Calculated properties

Formula	Space group	Case	experiment	Functional	Remark	Result
Mn<sub>2</sub>RhTe<sub>6</sub>	P-31m	-	-	r²SCAN+rVV10	-	density 6.99 g/cm³; decomposition energy (negative if stable) 24 meV atom⁻¹; energy of cohesion 3.47 eV per atom; density of states at the Fermi level 0.25 per eV per atom
ordered Zr<sub>0.5</sub>Ti<sub>1.5</sub>Mn	P4/mmm	-	-	PET-OMat-S (machine-learned potential)	-	Hill shear modulus 38.62 GPa; VRH Young's modulus 104.8 GPa; elastic stiffness constant C<sub>11</sub> 228.6 GPa; elastic stiffness constant C<sub>12</sub> 87.32 GPa; elastic stiffness constant C<sub>13</sub> 77.58 GPa; elastic stiffness constant C<sub>33</sub> 171.0 GPa
quartz (silicon(IV) oxide)	P3<sub>2</sub>21	As–C complex (As<sub>Si</sub>–C<sub>Si</sub>)	-	HSE06 hybrid DFT	the host may rearrange around As_Si–C_Si(-1)	metastable (0/−) defect level above the top of the valence band 3.51 eV; metastable (0/−) defect level below the bottom of the conduction band 4.27 eV
Ba<sub>3</sub>YFe<sub>2</sub>O<sub>9</sub>	P3m1	-	-	r²SCAN+U and HSE06	signs depend on the cell's orientation	e<sub>15</sub> component of the piezoelectric stress tensor -0.16 C m⁻²; e<sub>22</sub> component of the piezoelectric stress tensor 0.10 C m⁻²; e<sub>31</sub> component of the piezoelectric stress tensor -0.51 C m⁻²; e<sub>33</sub> component of the piezoelectric stress tensor -0.19 C m⁻²
alpha-SnO	P4/nmm	N on O's site next to a vacancy of O	-	r2SCAN meta-GGA	-	E<sub>bind</sub> ((N<sub>O</sub>–V<sub>O</sub>)<sup>+</sup> formed from N<sub>O</sub><sup>-</sup> + V<sub>O</sub><sup>2+</sup>, positive if bound) 0.64 eV; E<sub>bind</sub> ((N<sub>O</sub>–V<sub>O</sub>)<sup>-</sup> formed from N<sub>O</sub><sup>-</sup> + V<sub>O</sub><sup>0</sup>, positive if bound) 0.15 eV
LaYPt<sub>4</sub>Ge<sub>4</sub>	P4mm	-	-	r2SCAN meta-GGA	-	La-site V<sub>zz</sub> 3.01 ×10²¹ V/m²; quadrupole asymmetry parameter for lanthanum 0.00; magnitude of the La quadrupole coupling constant 15.0 MHz; frequency of the uppermost La NQR line 3.21 MHz; Y-site V<sub>zz</sub> 0.76 ×10²¹ V/m²; quadrupole asymmetry parameter for yttrium 0.00
Mg6TiO8	Fm-3m	-	-	HSE06 hybrid DFT	without LO-TO splitting	top zone-centre optical mode 685 1/cm
tetragonal YNbO4	I41/a	-	YNbO4 (C2/c): volume 12.36 Å³/atom (diffraction)	r2SCAN meta-GGA	-	volume per atom 12.4 Å³ per atom
Sr<sub>2</sub>CaMgCl<sub>8</sub>	Cmmm	(100) plane strained biaxially by +1%	-	mBJ	-	calculated energy gap 6.59 eV
SnGe2Si	I-42d	-	-	r2SCAN meta-GGA	-	conduction-band effective mass 0.16 m_0
Ge<sub>2</sub>H<sub>6</sub>O<sub>2</sub>S	Cmcm	-	-	rVV10	doubtful: two programs disagree under rVV10	volume per atom 13.7 Å³ per atom
KCd<sub>4</sub>As<sub>3</sub>	R-3m	holes in the valence band	-	r²SCAN + SOC	The undoped crystal's own electrons and holes change the coefficient by 10 μV/K or more up to 10¹⁹ per cm³ at 300 K, up to 10²⁰ at 600 K and up to 10²⁰ at 900 K, and the second set's often at heavier doping and lower temperature too. Those values, of which some even have their sign reversed, hang on the gap, and on giving electrons and holes the same relaxation time. r2SCAN usually makes a gap too narrow	thermoelectric power (TEP) at room temperature with doping of 1e+18 per cubic centimetre -91 uV/K; thermoelectric power (TEP) at room temperature with doping of 1e+19 per cubic centimetre 47 uV/K; thermoelectric power (TEP) at room temperature with doping of 1e+20 per cubic centimetre 90 uV/K; thermoelectric power (TEP) at room temperature with doping of 1e+21 per cubic centimetre 29 uV/K
Au<sub>2</sub>ZrTiO<sub>5</sub>	P-1	-	-	r²SCAN+U	-	volume per atom 13.4 Å³ per atom
Rb3As2	C2/c	Ca substituting for Rb (10-fold site), 1 in 18	-	HSE06 hybrid DFT	-	mean density of states in a window of roughly ±0.4 eV centred on E<sub>F</sub> 0.628 states/eV per atom
HfTa2WO10	P4mm	+1.8% shear strain between [110] and [001]	-	r2SCAN meta-GGA	-	calculated lowest direct band-gap energy E<sub>dir</sub> 2.204 eV
Zr<sub>6</sub>ON<sub>2</sub>	Pnnm	(011) surface	-	r2SCAN meta-GGA	-	surface energy γ 1.93 J m⁻²
Ni2PtCu3	R-3m	-	-	r2SCAN meta-GGA	-	N(E<sub>F</sub>) including spin-orbit coupling 0.71 per eV per atom; E<sub>coh</sub> (SOC) 4.36 eV per atom
C2H12Cl4N6Zn	P-1	-	-	r²SCAN+rVV10	-	calculated lowest direct bandgap 5.40 eV
Ta<sub>7</sub>Mo	R-3m	[1-100] axis strained uniaxially by +2.4%	-	SCAN+rVV10	-	mean density of states in a window of roughly ±0.2 eV centred on E<sub>F</sub> 1.155 states/eV per atom
m-hafnium(IV) oxide	-	Si–W complex (Si<sub>Hf</sub>–W<sub>Hf</sub>)	-	HSE06 hybrid DFT	-	(0/−) defect level above the top of the valence band 4.72 eV; (0/−) defect level below the bottom of the conduction band 0.97 eV; (−/2−) defect level above the top of the valence band 4.88 eV; (−/2−) defect level below the bottom of the conduction band 0.81 eV
tetrachlorostannane	P2<sub>1</sub>/c	-	-	r²SCAN+rVV10	-	minimum Sn–Cl interatomic distance 2.30 angstrom
TaRhRu	P6<sub>3</sub>/mmc	-	-	PET-OMat-S (machine-learned potential)	-	formation energy per atom -0.32 eV per atom
BaTe3O7	P21/c	-	-	HSE06 hybrid DFT	-	high-frequency dielectric constant 3.93; index of refraction 1.98; birefringence Δn 0.179; reflectance in the transparent region below the gap 0.108; electronic polarizability 21.6 Å³ per formula unit
elemental phosphorus	P-3m1	isolated sheet, 2L	-	DFT-LDA	-	cleavage energy E<sub>cl</sub> 0.34 J m⁻²